Calculated properties

formula & space group & system & observed & functional & remark & result \\
\hline
GaAlN₂ & No. 59 & P = 2 GPa & - & HSE06 & - & theoretical bandgap 3.58 eV \\
HfZr4C4 & I4/m & - & - & r²SCAN & - & CIE 1976 lightness 73; CIELAB a* -2; color parameter b* 4; C* value in CIELAB color space 4 \\
Y₃Zn₂Al₃ & No. 63 & - & - & HSE12 & - & N(E) within ~0.4 eV of EF 0.490 states/eV per atom \\
Cd₂Pb₃S₃Se₂ & No. 44 & using the Cd₂Hg₃S₃Se₂ cell parameters & - & r²SCAN & - & average electron effective mass 0.52 m0 \\
Cu2MgSiTe4 & I-42m & (001) surface, ending in half a plane of Cu over 2 Te & - & r2SCAN+rVV10 & - & surface relaxation Δz of the outer Cu atoms (relative to the slab center, outward positive) -1.28 angstrom \\
ZrPt3Se5Te3 & P3m1 & - & - & HSE06 & - & N(E) within ~0.4 eV of EF 0.253 states/eV per atom \\
Ca₂YNbO₆ & No. 14 & holes & - & r2SCAN + spin-orbit coupling & - & maximum PF/τ at 300 K 18 ×10¹⁰ W/(m K² s) \\
glassy Si₀.₅₃₃C₀.₄₆₇:H (25 at.% H, 2.085 g/cc) & - & - & - & r2SCAN+rVV10 & a learned potential made the glass & Young modulus 130 GPa; bond length averaged over all bonds 1.927 angstrom; E_form 0.117 eV atom⁻¹; hydrostatic stress (compression positive) -6.2 GPa \\
MAX-phase Ti₂GaN(0001)/tetragonal TlAlF₄(001) stack & - & - & - & r2SCAN+rVV10 with HSE06 band edges & this method failed a lab check: a barrier's change between two metals on one substrate & electron barrier height 2.04 eV; hole barrier height 3.22 eV \\
monoclinic ZrO2 & P21/c & Ge on Zr's site next to a vacancy of Zr & - & PBE0 & Ge_Zr–v_Zr(-4) may not be converged & metastable transition level (5-/4-) above Ev 4.75 eV \\
Ca2MgGa3Al4 & P-4m2 & - & - & r²SCAN & - & Ca 3d projected DOS at the Fermi level (states/eV per Ca atom) 0.22; Ga 4s projected DOS at the Fermi level (states/eV per Ga atom) 0.042; Ga 4p projected DOS at the Fermi level (states/eV per Ga atom) 0.18; Al 3p projected DOS at the Fermi level (states/eV per Al atom) 0.18 \\
W₂Mo₅ & No. 139 & (1 0 1) surface plane, film 9.3 angstroms in thickness & - & LDA & - & theoretical bandgap 0.00 eV \\
Ni₄PtAl₅ & No. 123 & - & - & r²SCAN & - & ΔEf -0.73 eV atom⁻¹ \\
Sr₂Rh₅B₂ & No. 166 & - & - & r²SCAN & - & CIE 1976 lightness 76; CIELAB a* 2; color parameter b* 9; C* value in CIELAB color space 9 \\
NaInHfF₆ & No. 149 & - & - & GLLB-SC & - & theoretical bandgap 7.57 eV \\
PrGa₂Al₂ & No. 139 & - & - & r²SCAN & - & electron occupation of the 5d subshell per praseodymium atom 2.3; occupied Pr 5d band centre relative to EF -2.45 eV; electron occupation of the 4s subshell per gallium atom 1.0; occupied Ga 4s band centre relative to EF -7.14 eV; electron occupation of the 4p subshell per gallium atom 2.3; occupied Ga 4p band centre relative to EF -3.49 eV \\
4H-SiC & P63mc & S on C's site next to Ti on Si's site & - & r²SCAN & - & E_bind ((S(C)-Ti(Si)) (q = +2) from S(C) (q = +2) + Ti(Si) (q = 0), isolated defects minus complex) 0.82 eV; E_bind ((S(C)-Ti(Si)) (q = +1) from S(C) (q = +1) + Ti(Si) (q = 0), isolated defects minus complex) 1.31 eV; E_bind ((S(C)-Ti(Si)) (q = 0) from S(C) (q = 0) + Ti(Si) (q = 0), isolated defects minus complex) 1.42 eV \\
PdSeS & No. 19 & - & PdSeS (alloy, Pbca): band gap 0.65 eV & HSE06 & - & theoretical smallest direct gap 1.54 eV \\
La₂RuRh₃As₄ & No. 115 & - & - & r²SCAN & metallic, and in good metals electrons carry most of the heat & Pugh's ratio B/G 2.31; longitudinal wave velocity 5.11 km/s; shear wave velocity 2.68 km/s; average sound speed v_avg 3.00 km/s; Debye temperature (ΘD) 337 K; minimal lattice thermal conductivity (k_min) 0.83 W/m·K \\
MgRhPtIn & No. 216 & - & - & r²SCAN & - & unscreened Drude plasma frequency ħω_p 5.47 eV; lowest-energy plasmon 14.89 eV; localized surface plasmon resonance quality factor −ε1/ε2 at 633 nm 0.29; solar absorptance αs (opaque) 41 %; visible light transmission (VLT) through a 10 nm film 37 %; average interband dielectric loss factor ε″ over the 800–2500 nm band 23 \\
Ti₂Cd & No. 139 & using the Ti₂Zn cell parameters & - & LDA+SOC & - & minimum optical phonon frequency ω_min at the Γ point (imaginary modes negative) 187.7 cm⁻¹ \\
HgZnS₂ & No. 8 & electrons & - & HSE06 + spin-orbit coupling & - & maximum PF/τ at 300 K 1.5 ×10¹⁰ W/(m K² s); maximum PF/τ at 600 K 4.1 ×10¹⁰ W/(m K² s); maximum PF/τ at 900 K 7.4 ×10¹⁰ W/(m K² s) \\
C10H14LiN5O3 & P-1 & - & - & r2SCAN+rVV10 shifted to the HSE06 gap & - & n (λ = 589 nm, E at 65° to c) 1.48; refractive index at 589 nm in a direction 22° from the b axis 1.67; RI at 589 nm (vibration direction 25° from a) 1.73 \\
strontium tetraphosphate (Sr₃P₄O₁₃) & No. 2 & - & - & r2SCAN shifted to the HSE06 gap & - & photon energy hν at the 1 per micron onset of direct absorption 7.94 eV; theoretical absorption edge offset above Eg 0.69 eV; photon energy hν at the 10 per micron onset of direct absorption 9.04 eV; optical absorption coefficient for vertical transitions at a wavelength of 589 nm 0.00 per μm; ideal solar cell efficiency η (thickness L = 0.5 μm, direct absorption) 0.0 % \\